Calculated properties

| compound | space group | case | functional | remark | volume [Å³/atom] | measured |
|---|---|---|---|---|---|---|
| HfRhCu4 | F-43m | - | r2SCAN | - | 13 | - |
| Fe3Ni | Pm-3n, #223 | - | r2SCAN | - | 12 | - |
| Cs3SO4F | I4/mcm, #140 | - | HSE06 | - | 22 | - |
| Cd2Ag3 | Immm, #71 | - | PBEsol | - | 18 | - |
| NiAu2Zn | Fm-3m, #225 | - | HISS | - | 15 | - |
| Ta4MnGe | P4/mcc, #124 | - | r2SCAN | - | 17 | - |
| PbLa2O4 | Fd-3m, #227 | - | r2SCAN | - | 20 | - |
| MnSeS | P-3m1, #164 | (4,4) superlattice | rev-vdW-DF2 | - | 19 | - |
| Ca2TiNbO6 | R-3, #148 | - | r2SCAN+rVV10 | - | 12 | - |
| Ag4NiTe4 | P-1 | - | r2SCAN+rVV10 | - | 23 | - |
| FeAgCu2 | I-4m2, #119 | - | MACE-MPA-0 (machine-learned potential) | - | 14 | - |
| Pd2Cu2InSn | I4mm, #107 | (110) biaxial strain, ε = -0.8% | r2SCAN | - | 16 | - |
| Ca2IrCu | P4/mmm, #123 | - | r2SCAN | - | 21 | - |
| cubic Laves phase uranium dialuminide | - | uniaxially strained by +2% along [001] | r2SCAN | doubtful | 19 | - |
| Zr4P3N | Pm-3m | - | PET-OMAD-S (machine-learned potential) | - | 17 | - |
| K2CdBr2Cl2 | C2/m, #12 | (001) biaxial strain, ε = -0.75% | HSE06 | - | 31 | - |
| strontium dioxide | P4_2/mnm, #136 | - | r2SCAN | - | 15 | SrO2 (I4/mmm): volume 13.76 Å³/atom (diffraction) |
| Sb4B2O9 | P2_12_12, #18 | - | HSE06 | - | 21 | - |
| NbNiSn | F-43m, #216 | under 1.5 GPa | PBEsol | - | 17 | - |
| MnTaO3F | P-1, #2 | - | r2SCAN+U | - | 13 | - |
| Ba3AgIn | Cmcm | - | r2SCAN+rVV10 | - | 41 | - |
| FeNi2ZnN | P4/mmm, #123 | - | SevenNet-l3i5 (machine-learned potential) | - | 11 | - |
| Ag2Ga2SSe3 | C2 | -0.8% biaxial strain in the (001) plane | PBEsol | - | 23 | - |
| C12H36Cl12O6S6Tc3 | P-1, #2 | - | vdW-DF-cx | - | 13 | - |